the RPA on the volume (on r2SCAN's orbitals) run on TlSe-type thallium indium disulfide finished: V_0 (RPA) = 25.27 Å³ per atom [experiment: TlInS2 (P63/mmc): volume 23.63 Å³/atom (diffraction)]
the RPA on the volume (on r2SCAN's orbitals) run on 2H-YCuO2 in P63/mmc finished: V_0 (RPA) = 15.37 Å³ per atom